Q: What does DFT-PBEsol give for In3As2Sb [I-4m2]?
A: The lowest optical phonon frequency at Γ (imaginary shown as negative) is 39.02 1/cm, the mean linear thermal expansivity at 300 K is 5.218 10⁻⁶/K, the macroscopic Grüneisen parameter at 300 K is 0.603, the C$_P$(T = 300 K) is 144.06 J/(mol K) and the entropy S at T = 298.15 K is 246.66 J/(mol K).

Task: estimate the DFT-PBEsol result for ScAg$_2$ [I4/mmm].
Answer: lowest optical phonon frequency at Γ (imaginary shown as negative) 129.9 1/cm, mean linear thermal expansivity at 300 K 13.46 10⁻⁶/K, α$_{⊥c}$(300 K) 12.88 10⁻⁶/K, linear thermal expansivity along c at 300 K 14.61 10⁻⁶/K, macroscopic Grüneisen parameter at 300 K 1.888 and C$_P$(T = 300 K) 74.16 J/(mol K)

Q: What does DFT-PBEsol give for Al2BP3 [P3m1]?
A: The lowest optical phonon frequency at Γ (imaginary shown as negative) is 88.17 1/cm, the mean linear thermal expansivity at 300 K is 3.481 10⁻⁶/K, the α$_{⊥c}$(300 K) is 5.001 10⁻⁶/K, the linear thermal expansivity along c at 300 K is 0.440 10⁻⁶/K, the macroscopic Grüneisen parameter at 300 K is 0.545 and the C$_P$(T = 300 K) is 117.18 J/(mol K).

Task: estimate the PBEsol, quasi-harmonic to first order, at constant pressure, with the electrons' part, if any result for NaCl-type erbium monosulfide (ErS).
Answer: PBEsol specific heat at constant pressure at 300 K 47.2 J/(mol K)

Q: What does DFT-PBE give for rock salt potassium fluoride (KF)?
A: The mean linear thermal expansivity at 300 K is 36.80 10⁻⁶/K, the macroscopic Grüneisen parameter at 300 K is 1.623, the C$_P$(T = 300 K) is 50.08 J/(mol K) and the entropy S at T = 298.15 K is 69.44 J/(mol K).
In experiments on it, the linear thermal expansion coefficient is 34.8 10⁻⁶/K (300 K), the Grüneisen parameter is 1.48 (expansion), the heat capacity is 49 J/(mol K) (300 K) and the standard entropy is 66.57 J/(mol K) (298 K).

Task: estimate the DFT-PBEsol result for rock salt zirconium carbide (ZrC) [Fm-3m].
Answer: mean linear thermal expansivity at 300 K 5.473 10⁻⁶/K, macroscopic Grüneisen parameter at 300 K 1.587, C$_P$(T = 300 K) 37.88 J/(mol K) and entropy S at T = 298.15 K 32.66 J/(mol K)
In the lab, ZrC (Fm-3m) shows a linear thermal expansion coefficient of 6.7 10⁻⁶/K (fcc), a heat capacity of 37.9 J/(mol K) (298 K) and a standard entropy of 33.3 J/(mol K) (cubic, 298 K).

Q: What does self-consistent phonons (a learned potential corrected by r2SCAN, on DFT's structure as the potential relaxed it when warm) give for BaCuScTe$_3$ [Cmcm] (temperature: 300)?
A: The S$_{vib}$ (300 K, SCPH, r2SCAN-corrected MLIP) is 264.6 J/(mol K), the minimum T with no imaginary phonon modes (SCPH + r²SCAN-corrected MLIP) is 0.0 K and the degree of anharmonicity σ at 300 K from SCPH with a machine-learned potential corrected to r2SCAN, neglecting zero-point vibrations is 0.29.

Q: What does a learned potential, harmonic, on a structure that the potential relaxed and DFT didn't give for trisodium phosphate (Na3PO4) [P2$_1$/m]?
A: The MLIP ratio of the top to the bottom of the first phonon gap (1 if gapless) is 1.26, the zero-point vibrational energy (ZPVE) from a machine-learning interatomic potential is 74.6 meV/atom and the MLIP vibrational entropy S$_{vib}$ at 298 K is 168.0 J/(mol K).
Experimentally, Na3PO4 (tetragonal, P-421c) has a standard entropy of 173.8 J/(mol K) (298 K).

Task: estimate the DFT-PBEsol result for rock salt strontium telluride (SrTe).
Answer: mean linear thermal expansivity at 300 K 15.28 10⁻⁶/K, macroscopic Grüneisen parameter at 300 K 1.454, C$_P$(T = 300 K) 49.90 J/(mol K) and entropy S at T = 298.15 K 91.56 J/(mol K)

Q: What does DFT-PBEsol give for α-titanium (Ti) [P6$_3$/mmc]?
A: The lowest optical phonon frequency at Γ (imaginary shown as negative) is 126.9 1/cm, the mean linear thermal expansivity at 300 K is 7.455 10⁻⁶/K, the macroscopic Grüneisen parameter at 300 K is 1.105, the C$_P$(T = 300 K) is 24.31 J/(mol K) and the entropy S at T = 298.15 K is 31.73 J/(mol K).
In the lab, it shows a linear thermal expansion coefficient of 8.6 10⁻⁶/K (polycrystal, 298 K, CRC Handbook value), a Grüneisen parameter of 1.2 (hcp, 293 K), a heat capacity of 25 J/(mol K) (at STP) and a standard entropy of 30.6 J/(mol K) (298 K).

Task: estimate the PET-OMAD, anharmonic (SCPH), at 300 K (on a structure that the potential relaxed and DFT didn't) result for AgSn$_2$SbTe$_4$ [Cmmm] (temperature: 300).
Answer: volume at 300 K from SCPH with a machine-learned potential 29.45 Å³/atom and vibrational entropy at 300 K by SCPH in a learned potential 402.4 J/(mol K)

Q: What does DFT-PBEsol give for rock salt titanium carbide (TiC) [Fm-3m]?
A: The mean linear thermal expansivity at 300 K is 5.568 10⁻⁶/K, the macroscopic Grüneisen parameter at 300 K is 1.567, the C$_P$(T = 300 K) is 34.18 J/(mol K) and the entropy S at T = 298.15 K is 23.82 J/(mol K).
As measured, it has a linear thermal expansion coefficient of 7.2 10⁻⁶/K (cubic, ceramic, approximate), a heat capacity of 33.8 J/(mol K) (NaCl type) and a standard entropy of 24.23 J/(mol K) (298 K).